Q: What does HSE06 give for monoclinic TaMg₂N₃(111) surface (space group C2/m) (outermost layer MgTaN₂, subsurface N, from the bulk band edges)?
A: The surface electron affinity is 2.51 eV.

Q: What does rev-vdW-DF2 give for CO₂ phase III (+1.2% [100] uniaxial strain)?
A: The calculated band gap is 6.38 eV.

Q: What does HSE06 give for tetragonal YLa₂Sc (space group P4/mmm)?
A: The density of states within about 0.2 eV of the Fermi level is 0.891 states/eV per atom and the mean Fermi velocity is 4.334 10⁵ m/s.

Q: What does r2SCAN+rVV10 give for triclinic Ba₂P₂S₆ (space group P1̄) (ISPIN = 1)?
A: The density is 3.50 g/cm³ and the cohesive energy is 4.39 eV/atom.

Q: What does TM give for AlB2-type CaSi₂?
A: The volume is 19.6 Å³ per atom.
Experiment gives CaSi2 (P-3m1) a volume of 22.25 Å³/atom (diffraction).

Task: estimate the r2SCAN result for tetragonal Pt₃NiY₂Ge₄ (space group P4̄m2).
Answer: resistivity times mean free path along worst axis 15.9 ×10⁻¹⁶ Ω m²

Task: estimate the HSE06 result for interstitial Se in Bi4Se3S3 (space group Pmc21).
Answer: transition level above valence band (+2/0) 0.87 eV and transition level below conduction band (+2/0) 0.81 eV

Task: estimate the r2SCAN+rVV10 result for C13H22O2 (space group Cc).
Answer: volume 7.8 Å³ per atom